Computed values

1. Ag3Sn2Si3P6 [I-43m]: r2SCAN meta-GGA volume 20 Å³ per atom; vs measured: volume = 19.60 Å³/atom (diffraction)
2. lithium azide (LiN3) [C2/m]: r2SCAN meta-GGA high-frequency dielectric constant 2.76, ionic dielectric constant 6.40, refractive index (RI) 1.66, optical anisotropy Δn 0.532, reflectance R (hν < Eg) 0.062, electronic part of the polarisability (αel) 3.78 Å³ per formula unit
3. Ti3MoC2N2 [P4mm]: r2SCAN meta-GGA volume 10 Å³ per atom
4. buetschliite (K2Ca(CO3)2), at T = 300 K: r2SCAN meta-GGA frequency below which phonons contribute 50% of κL in 100 nm grains 77 cm^-1